Computed values

PuCs2Cl6 [P-3m1, #164], (11-20)-plane biaxial strain: +1.6% | PBE0 | maximum atom-resolved spin moment 4.239 Bohr magnetons
VMnInF6 [P312, #149] | PBEsol+SOC | maximum atom-resolved spin moment 4.527 Bohr magnetons | largest single-atom μ_orb (magnitude) 0.114 Bohr magnetons
ZnCu5O8 [I-4m2, #119], substitutional Cd impurity at the Cu site (Cd_Cu) (4-fold site), 1-in-10 replacement | r2SCAN | maximum atom-resolved spin moment 0.924 Bohr magnetons
CsAg2CeCl6 [R3], on the lattice of CsNa2CeCl6 | MGGAC | maximum atom-resolved spin moment 1.045 Bohr magnetons
SnCr4S8 [F-43m, #216], ↑↑ spin arrangement | r2SCAN | maximum atom-resolved spin moment 3.063 Bohr magnetons
AuFeF6 [R-3, #148], (10-10)-plane biaxial strain: -0.8% | BLYP | maximum atom-resolved spin moment 3.765 Bohr magnetons
RuLaBa2O6 [P-1, #2], (100)-plane biaxial strain: +1% | r²SCAN+rVV10 (remark: not the ground state) | maximum atom-resolved spin moment 1.817 Bohr magnetons | elastic strain energy 1.751 meV/atom | mean in-plane stress σ∥ (positive = tensile) 1.799 GPa; vs experimental value: unstrained RuLaBa2O6 (P-1): ordered moment 1.96 μB (powder, for Ru, neutron diffraction)
MoTlOI4 [C2], sheet, 3 layers | r2SCAN (remark: not the ground state) | maximum atom-resolved spin moment 0.477 Bohr magnetons
MnSrBaO4 [I4mm, #107] | HSE06 | maximum atom-resolved spin moment 2.724 Bohr magnetons
WGdO4 [Cmmm, #65] | HSE06 | maximum atom-resolved spin moment 6.843 Bohr magnetons
C32H22CuN8O4S4 [P1], at 2 GPa | r²SCAN+D3(BJ) | maximum atom-resolved spin moment 0.364 Bohr magnetons
InMn2CuS4 [I-42m, #121], in the CuMn2InSe4 lattice | r2SCAN | maximum atom-resolved spin moment 4.458 Bohr magnetons
InAu2Ti3 [P4/mmm, #123], external pressure of 4 GPa | PBEsol (remark: doubtful) | maximum atom-resolved spin moment 0.000 Bohr magnetons
MnCdNa2Cl6 [R3, #146] | r2SCAN | maximum atom-resolved spin moment 4.407 Bohr magnetons
MnRbCl3 [P4/mbm, #127], spin spiral, turn angle 120° | LDA | maximum atom-resolved spin moment 4.475 Bohr magnetons | energy relative to the solution from a ferromagnetic initial guess -59.03 meV per Mn atom; vs experimental value: MnRbCl3 (phase not stated): ordered moment 4.2 μB (for Mn, 4.2 K, from (102) magnetic line, neutron diffraction)
tetragonal BaTiO3 [P4mm], W substituting for Ti, 1 in 8 | mTASK | maximum atom-resolved spin moment 0.534 Bohr magnetons
CuRb2F5 [P4/mmm, #123] | LDA | maximum atom-resolved spin moment 0.000 Bohr magnetons
α-FeBiO3, shear strain of +3.6% between the [0001] and [11-20] directions | vdW-DF-cx | maximum atom-resolved spin moment 3.699 Bohr magnetons; vs experimental value: unstrained FeBiO3 (R3c): ordered moment 3.8 μB (for Fe, approximate)
CuSiO3 [Pmma, #51] | LDA (remark: not the ground state) | maximum atom-resolved spin moment 0.640 Bohr magnetons
BaCa3Se4 [P63/mmc], neutral Ca interstitial, 48-atom cell | r2SCAN | maximum atom-resolved spin moment 0.084 Bohr magnetons
VSe [Cmcm, #63] | WC | maximum atom-resolved spin moment 2.164 Bohr magnetons
CoK2F2Br2 [C2/m, #12], (001)-plane biaxial strain: -1% | r²SCAN+rVV10 | maximum atom-resolved spin moment 2.550 Bohr magnetons | elastic strain energy 0.751 meV/atom | mean in-plane stress σ∥ (positive = tensile) -0.570 GPa
AlCr4CuSe8 [F-43m, #216] | LDA | maximum atom-resolved spin moment 3.251 Bohr magnetons
Co2CuIO6 [R3, #146] | HSE06 | maximum atom-resolved spin moment 2.701 Bohr magnetons
YFeB2O6 [R-3] | r²SCAN-L (remark: not the ground state) | maximum atom-resolved spin moment 4.066 Bohr magnetons
trirutile Ta2CuO6, uniaxially strained by -1.5% along [110] | PBEsol | maximum atom-resolved spin moment 0.644 Bohr magnetons | elastic strain energy 2.191 meV/atom | axial stress under uniaxial loading (tensile positive) -3.902 GPa
NiBiF6 [R-3, #148], substitutional Zn impurity at the Ni site (Zn_Ni), 1-in-4 replacement | HSE06 (remark: doubtful: the cells may differ in a second way, such as a distortion that only some of them made, so their differences needn't come from the stated change) | maximum atom-resolved spin moment 0.920 Bohr magnetons
CrCsSe2 [R-3m, #166] | DD-PBE0 | maximum atom-resolved spin moment 3.092 Bohr magnetons
VCaO2 [C2/m, #12] | PBEsol | maximum atom-resolved spin moment 2.016 Bohr magnetons
NiCa2N2 [I4/mmm, #139] | LDA | maximum atom-resolved spin moment 0.857 Bohr magnetons
MoCu2Br6 [R-3, #148] | HSEsol | maximum atom-resolved spin moment 1.720 Bohr magnetons
MgVO3 [Cmcm] | r²SCAN+rVV10 | maximum atom-resolved spin moment 0.778 Bohr magnetons